First-principles data

| Formula | Space group | expt. | Theory | Lattice vibrational entropy at 50 K [J/(mol K)] | Lattice vibrational entropy at 100 K [J/(mol K)] | Lattice vibrational entropy at 200 K [J/(mol K)] | Lattice vibrational entropy at 298 K [J/(mol K)] | Lattice vibrational entropy at 600 K [J/(mol K)] | Lattice vibrational entropy at 1000 K [J/(mol K)] |
|---|---|---|---|---|---|---|---|---|---|
| Ag3CrSe4 | P-43m, No. 215 | - | r²SCAN+rVV10 | 87.2 | 167.2 | 280.8 | 355.2 | 492.0 | 592.8 |
| GaPSe2S2 | P1, No. 1 | - | r²SCAN+rVV10 | 24.0 | 65.4 | 133.8 | 183.6 | 280.8 | 355.8 |
| YBiO4 | P21/c, No. 14 | - | r2SCAN | 9.0 | 33.6 | 84.6 | 128.4 | 220.2 | 293.4 |
| Pr4Si3S12 | R3c, No. 161 | - | r2SCAN | 65 | 182 | 393 | 549 | 857 | 1092 |
| Ag2ReCl6 | R-3 | - | r²SCAN+rVV10 | 77.4 | 159.3 | 279.9 | 360.9 | 512.1 | 625.5 |
| GaS | R3m, No. 160 | GaS (P63/mmc): standard entropy 57.7 J/(mol K) (298.15 K) | r²SCAN+rVV10 | 5.6 | 17.4 | 39.8 | 56.6 | 89.4 | 114.4 |
| Ba3BAsS7 | Pnma, No. 62 | - | r²SCAN+rVV10 | 61 | 157 | 302 | 403 | 596 | 746 |
| Ca5Mn4O9 | Cm, No. 8 | - | r²SCAN+U | 14 | 81 | 248 | 389 | 675 | 898 |
| V2P4S13 | P-1, No. 2 | - | r²SCAN+rVV10 | 51 | 150 | 338 | 486 | 785 | 1020 |
| EuClF | P4/nmm | - | r2SCAN | 11.1 | 34.5 | 73.8 | 101.1 | 151.5 | 189.3 |
| Zn3MnFe8O16 | P-4m2 | - | r²SCAN+U | 20 | 101 | 314 | 510 | 932 | 1277 |
| BaPb5S6 | C2/m | - | r²SCAN+rVV10 | 113 | 246 | 425 | 539 | 744 | 896 |
| ilmenite-type ZnSnO3 | R-3, No. 148 | - | r2SCAN | 6.5 | 24.5 | 65.0 | 99.5 | 175.5 | 236.5 |
| CdGaSbSe | R3m | - | r²SCAN+rVV10 | 28.0 | 66.8 | 124.0 | 161.2 | 229.2 | 280.0 |
| AgCuCdSnSe4 | I-4, No. 82 | - | r²SCAN+rVV10 | 67.2 | 148.0 | 264.8 | 339.2 | 476.0 | 577.6 |
| Rb2PdF4 | P4/mmm, No. 123 | - | r2SCAN | 38.5 | 95.9 | 181.3 | 240.8 | 354.9 | 442.4 |
| BaSr5Te6 | C2/m, No. 12 | - | r²SCAN+rVV10 | 98 | 248 | 438 | 554 | 761 | 913 |
| K3Fe2Se4 | Pnma | - | r²SCAN+rVV10 | 53.1 | 142.2 | 270.9 | 354.6 | 508.5 | 621.9 |
| hcp Ru | P63/mmc | standard entropy 28.5 J/(mol K) (298.15 K, evaluated compilation) | r2SCAN | 1.0 | 6.6 | 18.8 | 27.6 | 44.3 | 56.9 |
| ferroelectric orthorhombic HfO2 | - | HfO2 (phase not stated): standard entropy 59.3 J/(mol K) (298 K) | r2SCAN | 3.3 | 13.5 | 36.0 | 56.4 | 100.8 | 137.1 |
| Ca3AlN3 | Cmce, No. 64 | - | r2SCAN | 6.3 | 29.4 | 87.5 | 137.2 | 244.3 | 329.7 |
| Ta10Ga6N | P-31m, No. 162 | - | r2SCAN | 51 | 180 | 398 | 549 | 833 | 1047 |
| AgFe2GaTe4 | I-42m, No. 121 | - | r²SCAN+rVV10 | 64.0 | 145.6 | 262.4 | 337.6 | 473.6 | 575.2 |
| Cu2ScGaO4 | P-3m1, No. 164 | - | r2SCAN | 15.2 | 48.8 | 115.2 | 171.2 | 292.8 | 389.6 |
| α-LiNH2 | I-4, No. 82 | - | r2SCAN | 2.0 | 9.2 | 30.0 | 49.6 | 94.8 | 133.6 |
| BaY2O4 | Pnma | - | r2SCAN | 11.2 | 43.4 | 111.3 | 165.9 | 277.2 | 364.0 |
| Cu3TaSe2S2 | Cmm2, No. 35 | - | r2SCAN | 34.4 | 96.8 | 200.0 | 271.2 | 404.8 | 505.6 |
| Y3Co2Ge4 | C2/m, No. 12 | - | r2SCAN | 24.3 | 97.2 | 218.7 | 301.5 | 453.6 | 567.9 |
| CaTi4O9 | P4/n | - | r2SCAN | 11 | 52 | 154 | 245 | 449 | 617 |
| SnBSe3 | P1, No. 1 | - | r²SCAN+rVV10 | 27.5 | 67.0 | 126.5 | 168.0 | 249.0 | 311.0 |
| Li2TeO3 | C2/c | - | r²SCAN+rVV10 | 9.6 | 30.0 | 74.4 | 113.4 | 201.0 | 273.6 |
| TbBS3 | Pna21 | - | r2SCAN | 13.5 | 41.5 | 92.0 | 130.0 | 207.5 | 268.5 |